Compound & Symmetry & Case & Theory & Remark & Result & experiment \\
\hline
CoSb2O3Br2 & P-1 & - & r2SCAN+U+rVV10 and HSE06 & - & highest polar LO phonon frequency 679 cm^-1 & - \\
InZnCuSc & F-43m & - & r2SCAN meta-GGA & - & average volume per atom 16.9 Å³ per atom & - \\
LiNa2K3TeO6 & Cc & n-type conduction & r2SCAN + SOC & - & largest ratio of power factor to scattering time at 300 K 2.8 ×10¹⁰ W/(m K² s); largest ratio of power factor to scattering time at 600 K 7.7 ×10¹⁰ W/(m K² s); largest ratio of power factor to scattering time at 900 K 14 ×10¹⁰ W/(m K² s) & - \\
CuFeC & P3m1 & - & r2SCAN meta-GGA & - & volumetric mass density 7.43 g/cm3; decomposition energy (negative if stable) 580 meV atom⁻¹; atomization energy per atom 4.81 eV/atom; DOS at the Fermi level 0.17 per eV per atom & - \\
Ba2AuSi3 & Fmmm & - & r2SCAN meta-GGA & - & elastic tensor component C44 35.0 GPa; elastic tensor component C55 55.5 GPa; elastic tensor component C66 34.7 GPa & - \\
MoBaO4 & Cmcm & - & GGA-PBEsol & - & calculated minimum direct band gap 4.053 eV & MoBaO4 (scheelite, I41/a): optical gap 4.3 eV (powder, solid-state synthesis at 900 C, crystallite size 154 nm, UV-Vis absorption) \\
CdBeSe2 & Pna21 & interstitial Be & r2SCAN with HSE06 band edges & further charges may be stable & emission linewidth at 300 K for hole capture by the +1 charge state 0.47 eV & - \\
Ga2Fe5Si & I4/mmm & - & r2SCAN meta-GGA & - & EFG Vzz (Ga) -3.37 ×10²¹ V/m²; Ga-site field-gradient asymmetry parameter 0.00; Ga quadrupolar coupling constant CQ (absolute value) 13.9 MHz; highest nuclear quadrupole resonance frequency of gallium 6.97 MHz; EFG Vzz (Si) -0.15 ×10²¹ V/m²; Si-site field-gradient asymmetry parameter 0.00 & - \\
AgOsCl5 & C2/c & - & r2SCAN+rVV10 & - & size of the spin moment per osmium atom with spin-orbit interaction included 1.01 μB & - \\
UAgLiTe3 & Cmcm & - & r2SCAN+rVV10 & - & EFG Vzz (Li) 0.092 ×10²¹ V/m²; Li-site field-gradient asymmetry parameter 0.09; Li quadrupolar coupling constant CQ (absolute value) 0.089 MHz; highest nuclear quadrupole resonance frequency of lithium 0.044 MHz; EFG Vzz (Ag) 0.26 ×10²¹ V/m²; Ag-site field-gradient asymmetry parameter 0.86 & - \\
Ga2SrO4 & P21 & native O interstitial, in the growth that favours it most & r2SCAN with HSE06 band edges & - & midgap formation energy 2.15 eV & - \\
LaTaO4 & P2/c & - & r2SCAN meta-GGA & - & effective mass of electrons at an angle of 33° to the crystallographic c axis 1.2 m_0; electron effective mass along the b axis 2.3 m_0; electron mass in a direction 33° away from the perpendicular to the b–c plane 2.7 m_0 & - \\
C10H10Cl3MnN2O & P-1 & - & r2SCAN+rVV10 & - & formation enthalpy -0.35 eV/atom & - \\
Ni2Sr2AsP & P-6m2 & - & r2SCAN meta-GGA & - & incompressibility K 77.6 GPa & - \\
tetragonal MnO2(100) on a cubic NiO(100) substrate & - & - & r2SCAN+rVV10 with HSE06 band edges & - & valence-band edge of MnO2 above that of NiO 0.0449 eV; conduction-band edge of MnO2 above that of NiO -2.81 eV & - \\
Sr3Ir2O7 & P2/c & - & r2SCAN meta-GGA & - & formation enthalpy -2.02 eV/atom & - \\
rhombohedral TaLiO3 & - & C–vacancy pair moving on the O sublattice, neutral charge state & HSE06 hybrid DFT & The lowest form's or the saddle's largest moves, in the smaller cell and then in HSE06, add up to over 0.8 Å, so HSE06's value is less sure & ΔEm for migration in the (0 0 1) plane 2.07 eV; max. ETS over solute jumps 1.99 eV & - \\
AgAu3S2 & R-3m & - & r2SCAN+rVV10 shifted to the HSE06 gap & - & calculated offset of the absorption onset above the band gap 0.02 eV; threshold energy for direct absorption of 10 per micrometer 2.72 eV; optical absorption coefficient for vertical transitions at a wavelength of 589 nm 0.00 per μm; ideal solar cell efficiency for a 0.5 μm thick absorber with direct absorption only 14.8 % & - \\
LaMo3B4O12 & R32 & - & r2SCAN+U & - & average volume per atom 11.3 Å³ per atom & - \\
BiTm & Fm-3m & n-type conduction & r2SCAN + SOC & The undoped crystal's own electrons and holes change the coefficient by 10 μV/K or more up to 10²¹ per cm³ at 300 K, up to 10²¹ at 600 K and up to 10²¹ at 900 K, and the second set's often at heavier doping and lower temperature too. Those values hang on the overlap, and on giving electrons and holes the same relaxation time. r2SCAN can close a real gap. In the DFT code and without spin-orbit coupling, HSE06 gives these bands no gap & 600 K Seebeck coefficient when doped to 1e+18 carriers per cubic centimeter -12 uV/K; 600 K Seebeck coefficient when doped to 1e+19 carriers per cubic centimeter -12 uV/K; 600 K Seebeck coefficient when doped to 1e+20 carriers per cubic centimeter -13 uV/K; 600 K Seebeck coefficient when doped to 1e+21 carriers per cubic centimeter -17 uV/K & - \\
Zn5Te4Se & P3m1 & - & r2SCAN+rVV10 & - & F_vib(50 K) 23 meV atom⁻¹; F_vib(100 K) 17 meV atom⁻¹; F_vib(298 K) -44 meV atom⁻¹; F_vib(600 K) -199 meV atom⁻¹; F_vib(1000 K) -465 meV atom⁻¹ & - \\
La2Zn3Sn3 & Pmmm & - & r2SCAN meta-GGA & - & bulk modulus K 56 GPa & - \\
Sc0.75Mg0.25Ni2Sn & Fm-3m & random alloy & r2SCAN meta-GGA & - & E_mix 5.5 meV atom⁻¹; solid-solution interaction parameter W 0.118 eV per shared site; volumetric mass density 7.73 g/cm3; excess volume relative to Vegard's law 0.2 % & - \\
chalcopyrite-type ZnSiP2 & - & - & GGA-PBEsol & doubtful & average ε∞ 10.83; static refractive index n(0) averaged over directions 3.291 & electronic permittivity 9.26 (in the basal plane, 300 K, infrared reflectivity), refractive index 3.06 (at 900 nm, in the basal plane, 300 K) \\
HRhS2 & Pmn21 & +2% biaxial strain in the (010) plane & r2SCAN+rVV10 & - & average volume per atom 15.9 Å³ per atom & - \\
ordered Mg0.5Cd0.5Se & I-42d & temperature: 300, mass of: Mg, mass: 112.4 & Boltzmann equation in r2SCAN+rVV10, with Mg's mass set to 112.4 & - & directionally averaged κL at 300 K from the r2SCAN phonon BTE with one element's mass altered 7.65 W/(m·K); r2SCAN Boltzmann-transport lattice thermal conductivity κl along the best-conducting direction at 300 K after mass substitution on one element 7.87 W/(m·K); smallest principal component of the lattice thermal conductivity tensor at 300 K from the Boltzmann transport equation with r²SCAN and a modified mass for one element 7.54 W/(m·K); lattice thermal conductivity anisotropy κ_max/κ_min at 300 K with one element's mass changed (BTE, r2SCAN) 1.04; isotopically pure average lattice thermal conductivity at 300 K (r2SCAN, BTE, one element's mass changed) 7.87 W/(m·K); mean relative phonon linewidth at 300 K (BTE, r2SCAN, one element's mass changed) 2.06 % & - \\
Ni8Ir2Ga & C2/m & - & r2SCAN + SOC & - & net spin magnetization 0.50 T & - \\
TlYSe2 & P63/mmc & - & r2SCAN+rVV10 shifted to the HSE06 gap & - & refractive index for 589 nm light polarised normal to the c axis 2.90; index of refraction for c-polarized light (589 nm) 3.03 & - \\
La(H2PO2)3·H2O & P-1 & - & HSE06 hybrid DFT & - & calculated minimum vertical gap between the valence and conduction bands 6.91 eV; calculated electronic band gap Eg with SOC included 6.87 eV & - \\
RuLa2LiO6 & C2/m & - & HSE06 hybrid DFT & - & average volume per atom 12.1 Å³ per atom & RuLa2LiO6 (P21/c): volume 12.20 Å³/atom (diffraction) \\
elpasolite InNaK2F6 & - & - & r2SCAN meta-GGA & - & electron band mass 0.61 m_0 & - \\
AlCu6 & R-3 & - & r2SCAN meta-GGA & - & interband imaginary permittivity ε″ at 3 eV 5.8; interband imaginary permittivity ε″ at 5 eV 7.3 & - \\